CuAl2Se3Br (space group Cm), keeping the CuAl2Se3I lattice
functional: GGA-PBEsol
remark: without LO-TO splitting
top optical phonon: 390 cm-1

MgPb2S2Se (space group I4/mmm), under 8 GPa
functional: r2SCAN meta-GGA
remark: without LO-TO splitting
top optical phonon: 337 cm-1

ordered Zn0.5Cd0.5S (space group I-42d)
functional: GGA-PBEsol
remark: without LO-TO splitting
top optical phonon: 318 cm-1

MoCoSi (space group Pnma)
functional: PET-OMat-S (machine-learned potential)
remark: without LO-TO splitting
top optical phonon: 428 cm-1

ordered BaHf0.5Zr0.5N2 (space group P4mm)
functional: r2SCAN meta-GGA
remark: without LO-TO splitting
top optical phonon: 715 cm-1

SrHfPd2 (space group P4/mmm)
functional: HISS
remark: without LO-TO splitting
top optical phonon: 162 cm-1

Sr2Lu2O5 (space group P4/mmm)
functional: SOGGA
remark: without LO-TO splitting
top optical phonon: 742 cm-1

ordered Cd0.5Mg0.5S0.5Te0.5 (space group Pmm2)
functional: GGA-PBEsol
remark: without LO-TO splitting
top optical phonon: 320 cm-1

Ni3In (space group Pm-3m), +1% uniaxial deformation along [110]
functional: GGA-PBEsol
remark: without LO-TO splitting
top optical phonon: 257 cm-1

tetragonal zircon BiVO4 (space group I41/amd)
functional: vdW-DF-cx
remark: without LO-TO splitting
top optical phonon: 858 cm-1
experimental value: highest zone-centre phonon = 858 cm⁻¹ (Raman)

WC-type WN, shear strain of +3.6% between the [1-100] and [11-20] directions
functional: PET-OMat-S (machine-learned potential)
remark: without LO-TO splitting
top optical phonon: 385 cm-1

Al2Ga2SbAs3 (space group Pmm2)
functional: r2SCAN meta-GGA
remark: without LO-TO splitting
top optical phonon: 377 cm-1

W4Mo2C3Si3 (space group P3m1)
functional: PET-MAD-S 1.6 (machine-learned potential)
remark: without LO-TO splitting
top optical phonon: 737 cm-1

Sr3In11 (space group Immm)
functional: r2SCAN meta-GGA
remark: without LO-TO splitting
top optical phonon: 157 cm-1

ordered Mg0.2Zn0.8S0.2Se0.8 (space group I-4m2), keeping the CdZn4SSe4 lattice
functional: PET-OMAD-S+D3(BJ) (machine-learned potential)
remark: without LO-TO splitting
top optical phonon: 347 cm-1

In2AsN (space group P4/mmm), under 8 GPa
functional: HSE06 hybrid DFT
remark: without LO-TO splitting
top optical phonon: 291 cm-1